Calculated properties

Compound & Symmetry & Case & observed & Theory & Atomic volume [Å³ per atom] \\
\hline
WRe3N4Cl8 & No. 5 & - & - & r²SCAN+U+rVV10 & 19 \\
B3 AlAs & - & -3% uniaxial strain along [110] & unstrained AlAs (F-43m): volume = 22.67 Å³/atom (diffraction) & DFT-LDA & 22 \\
Li2AuGe & No. 216 & - & volume = 14.68 Å³/atom (diffraction) & GGA-PBEsol & 15 \\
Cs2Pa(O2)F5 & No. 1 & - & - & r2SCAN meta-GGA & 19 \\